DFT results

formula	symmetry	case	method	remark	result	lab value
La2AgAs	Cmcm	-	r2SCAN+rVV10	-	main component Vzz of the EFG tensor at Ag 12.9 ×10²¹ V/m²; (Vxx − Vyy)/Vzz at the Ag site 0.74; main component Vzz of the EFG tensor at As -3.02 ×10²¹ V/m²; (Vxx − Vyy)/Vzz at the As site 0.56; As quadrupolar coupling magnitude 22.7 MHz; highest nuclear quadrupole resonance frequency of arsenic 11.9 MHz	-
quaternary Heusler MnFeCoGa	F-43m	1 + 1 superlattice	LAK	-	total magnetic moment per atom 1.96 μB/atom	MnFeCoGa (F-43m): saturation moment per atom = 0.8025 μB (5 K, SQUID magnetometry)
La7RuCl12	R-3	-	r2SCAN+rVV10	-	max. atomic-sphere spin moment ms 0.24 μB	-
IrBr2Cl2	P2/m, no. 10	-	r2SCAN+rVV10	-	density of electronic states at εF 0.57 per eV per atom	-
NiPtHfO6	P42nm, no. 102	-	r2SCAN+U	-	per-atom electron population of the occupied O(2p) states 4.9; oxygen 2p band centre (filled states only, valence band top at zero) -3.09 eV	-
Ca2LaSiN	P4/mmm	-	r2SCAN	-	C11 145 GPa; C12 29.9 GPa; C13 32.1 GPa; C33 159 GPa; C44 51.2 GPa; C66 56.7 GPa	-
BaSr3Sb2O	I4mm, no. 107	at 300 kelvin	r2SCAN+rVV10	-	phononic part of the thermal conductivity for heat flow along the crystallographic a axis 3.3 W/(m·K); κL,b 3.3 W/(m·K); κL along c 1.5 W/(m·K)	-
Ag2HgSiSe4	I-42m, no. 121	point defect V_Hg^×, Hg-rich limit	r2SCAN+rVV10	-	energy of formation with atoms fixed at their unrelaxed positions 1.91 eV	-
Nd2GeB2O8	Pbcn, no. 60	-	r2SCAN	4f levels left out	theoretical band-gap energy 5.42 eV	-
K3AsP2	C2/c, no. 15	+1.6% uniaxial strain parallel to [100]	optPBE-vdW	doubtful	CBM effective mass 1.63 m0	-
osmium tetraoxide	C2/c, no. 15	-	r2SCAN	-	theoretical band-gap energy 3.70 eV	-
BaPbF4	P4/mmm	-	HSE06+BSE	-	electron–hole binding energy of the lowest direct excitonic state 0.903 eV; excitation energy of the lowest-lying bright excitonic state 5.275 eV; BSE refractive index at 589 nm 1.836	-
Sr3Mg2Ag2P4	P-3m1, no. 164	-	PBEsol	-	volume 22.7 A^3/atom	-
ScTi4N5	Immm, no. 71	-	r2SCAN	-	bare intraband plasma frequency ħω_p 6.07 eV; lowest bare plasma energy over all polarisations 5.01 eV; lowest plasmon frequency 2.46 eV; extent of the optically clear region above the plasmon energy 0.00 eV; localized surface plasmon resonance quality factor −ε1/ε2 at 633 nm 2.3; solar absorptance αs (opaque) 31 %	-
Fe2Co2Al7	C2/m	-	r2SCAN	-	D_calc 4.77 g/cm3; energy above the lowest-energy combination of other phases 53 meV/atom; cohesive energy 4.29 eV/atom; N(EF) 0.20 per eV per atom	-
δ-Pd2Al3	-	-	PBEsol	-	density of states N(E) averaged over approximately EF ± 0.4 eV 0.238 states/eV per atom	-
TlAgO2	R-3m	(10-11) surface, ending in half a plane of Ag over O	r2SCAN	-	E_vac − EF 6.50 eV	-
MnSnSb	Fmmm, no. 69	-	r2SCAN+SOC	-	MAE density 1.74 MJ/m³; magnetocrystalline energy 0.70 meV per magnetic atom	-
digallium trisulfide	Cmc21, no. 36	at 600 kelvin	r2SCAN+rVV10	-	median MFP of heat-carrying phonons 17 nm; median velocity of the phonons responsible for heat conduction 2.6 km s⁻¹; median lifetime of the phonons responsible for heat conduction 5.5 ps	-
Cs2GdYS4	P-3m1, no. 164	-	r2SCAN+rVV10	-	max. atomic-sphere spin moment ms 6.97 μB	-
La2CuAlS5	Cmc21, no. 36	-	r2SCAN	-	main component Vzz of the EFG tensor at Cu 7.35 ×10²¹ V/m²; (Vxx − Vyy)/Vzz at the Cu site 0.11; Cu quadrupolar coupling magnitude 39.1 MHz; highest nuclear quadrupole resonance frequency of copper 19.6 MHz; main component Vzz of the EFG tensor at Al -0.63 ×10²¹ V/m²; (Vxx − Vyy)/Vzz at the Al site 0.86	-
Ge2AsTe4	C2/m, no. 12	-	r2SCAN+rVV10	-	imaginary part of the interband dielectric function at 3 eV 16; imaginary part of the interband dielectric function at 5 eV 8.1	-
AsTeSe2	P1, no. 1	holes	r2SCAN+SOC	The undoped crystal's own electrons and holes change the coefficient by 10 μV/K or more up to 10¹⁸ per cm³ at 900 K, and the second set's often at heavier doping and lower temperature too. Those values hang on the gap, and on giving electrons and holes the same relaxation time. r2SCAN usually makes a gap too narrow. HSE06 gives these bands a gap of 1.35 eV	thermoelectric power at room temperature and a carrier density of 1e+18 cm⁻³ 521 uV/K; thermoelectric power at room temperature and a carrier density of 1e+19 cm⁻³ 325 uV/K; thermoelectric power at room temperature and a carrier density of 1e+20 cm⁻³ 148 uV/K; thermoelectric power at room temperature and a carrier density of 1e+21 cm⁻³ 40 uV/K	-
alluaudite-type NaCo3(HAsO4)2(AsO4)	-	-	HSE06	-	maximum absolute site-projected moment within Co spheres 2.67 μB	-
Pt2B	Pnnm	-	PET-OMat-S (machine-learned potential)	-	incompressibility 226 GPa	-
CdCN2	R-3m	-	PBEsol	-	lowest optical phonon frequency at Γ (imaginary shown as negative) 192.9 cm^-1; directionally averaged lattice thermal conductivity κL at room temperature 6.487 W/(m·K); κ_lat ⊥ c at room temperature 5.645 W/(m·K); c-axis phonon thermal conductivity κph at room temperature 8.169 W/(m·K); Tr(κL)/3 at room temperature with zero isotopic mass variance 6.537 W/(m·K)	-
V4Nb	R-3m	-	PET-MAD-S 1.6 (machine-learned potential)	-	E_form 0.04 eV/atom	-
MgCrRh6	P4/mmm, no. 123	-	r2SCAN+SOC	-	MAE density -0.19 MJ/m³; magnetocrystalline energy -0.13 meV per magnetic atom	-
FeCu2Pt	P4/mmm, no. 123	-	EAM (force field)	-	volume 11.9 A^3/atom	-
Ba3ZnIrO6	C2/c, no. 15	at 300 kelvin	r2SCAN	-	upper cut-off frequency enclosing 50% of the integrated spectral thermal conductivity κ(ω) for 100 nm grains 50 cm^-1; upper cut-off frequency enclosing 90% of the integrated spectral thermal conductivity κ(ω) for 100 nm grains 141 cm^-1	-
Ca2AlSi2	Immm, no. 71	-	r2SCAN	-	real permittivity ε′ at 633 nm 0.67; imaginary permittivity ε″ at 633 nm 15	-
Y2CP	P1	-	r2SCAN	-	mean atoms-in-molecules (AIM) charge on Y 1.69 e; mean atoms-in-molecules (AIM) charge on C -1.43 e; mean atoms-in-molecules (AIM) charge on P -1.96 e	-